DFT results

r2SCAN run on Pt5W in #155 (remark: without LO-TO splitting) finished: highest Γ-point phonon frequency = 186 cm^-1
PBEsol run on NiPd in R-3m (remark: without LO-TO splitting) finished: highest Γ-point phonon frequency = 284 cm^-1
GFN1-xTB (tight binding) run on NbS2 in #166, at 1 GPa (remark: without LO-TO splitting) finished: highest Γ-point phonon frequency = 363 cm^-1; vs experimental value: NbS2 (3-layer polytype, R3m) at ambient pressure: highest zone-centre phonon = 450 cm⁻¹ (Raman spectroscopy)
SOGGA run on Pb2AlNbO6 in Fm-3m (remark: without LO-TO splitting) finished: highest Γ-point phonon frequency = 811 cm^-1
r2SCAN run on Ir2MoTa in #119 (remark: without LO-TO splitting) finished: highest Γ-point phonon frequency = 202 cm^-1
PBEsol run on SrHfN2 in P4/nmm (remark: without LO-TO splitting) finished: highest Γ-point phonon frequency = 737 cm^-1
r2SCAN run on HfV2O7 in Pa-3 (remark: without LO-TO splitting) finished: highest Γ-point phonon frequency = 1055 cm^-1
r2SCAN run on AlO4P in #4, +1.2% biaxial strain in the (001) plane (remark: without LO-TO splitting) finished: highest Γ-point phonon frequency = 1266 cm^-1
r2SCAN run on RbCdYBr6 in P312 (remark: without LO-TO splitting) finished: highest Γ-point phonon frequency = 201 cm^-1
r2SCAN run on MgCd5Se2Te4 in P3m1 (remark: without LO-TO splitting) finished: highest Γ-point phonon frequency = 270 cm^-1
HSE06+D3 run on PTc in #216 (remark: without LO-TO splitting) finished: highest Γ-point phonon frequency = 433 cm^-1
SevenNet-l3i5 (machine-learned potential) run on MnCo2Sn in Fm-3m, +1.5% uniaxial strain along [110] (remark: without LO-TO splitting) finished: highest Γ-point phonon frequency = 209 cm^-1
PBEsol run on Hg3ZnTe4 in R3m (remark: without LO-TO splitting) finished: highest Γ-point phonon frequency = 177 cm^-1
r2SCAN run on Ba2Nb2O7 in #12, at 4 GPa (remark: without LO-TO splitting) finished: highest Γ-point phonon frequency = 880 cm^-1
r2SCAN run on AgF4Zn in #14 (remark: without LO-TO splitting) finished: highest Γ-point phonon frequency = 501 cm^-1
PET-OMat-S (machine-learned potential) run on Cu2Mg3Si2Zn in #156 (remark: without LO-TO splitting) finished: highest Γ-point phonon frequency = 318 cm^-1